First-principles data

Sn2WO6 in P3
functional: r²SCAN+rVV10
hole mass in the heaviest direction: 1.32 mₑ
holes' distance to the next band at their edge: 2.27 eV
electrons' least distance to the next band, among the states near their edge: 1.01 eV
holes' least distance to the next band, among the states near their edge: 1.99 eV

cubic K3Bi in Fm-3m, at 0.5 GPa
functional: MACE-MPA-0 (machine-learned potential)
volume: 38.6 Å³ per atom
lab value: K3Bi (P63/mmc) at ambient pressure: volume 45.17 Å³/atom (diffraction)

TiSnSe4 in P2_1/m, 2D slab, 1L nanosheet
functional: LDA
cleavage energy: 0.26 J/m²

ZrSnSe3 in Pnma, (102) slab
functional: r²SCAN+rVV10
surface energy: 0.27 J/m²